First-principles data

* O0.6667Te0.3333 glass, N interstitial: hybrid DFT (HSE06) (remark: this method failed its lab check; a learned potential made the glass) σ of ε(+1/-3) − E_VBM over sites 0.16 eV
* rock-salt ThGe: DFT (r2SCAN) crystallographic density D_x 8.95 g/cm3, energy relative to competing phases -157 meV atom⁻¹, energy of cohesion 5.81 eV per atom, DOS at the Fermi level 0.23 per eV per atom; vs measured: density 9.17 g/cm³ (theoretical)
* fluoroperovskite cesium calcium fluoride: DFT (r2SCAN) modulus of rigidity (G) 31 GPa, elastic modulus (E) 78 GPa; vs measured: shear modulus 30.6 GPa (Voigt average of measured elastic constants)
* AgBa4 (space group Pm-3m): DFT-PBEsol DOS within ~0.2 eV of E_F 1.109 states/eV per atom, arithmetic mean of the Voigt and Reuss shear moduli 7.31 GPa, polycrystalline Young's modulus (Hill) 18.63 GPa, second-order elastic constant C11 26.03 GPa, second-order elastic constant C12 7.67 GPa, second-order elastic constant C44 6.27 GPa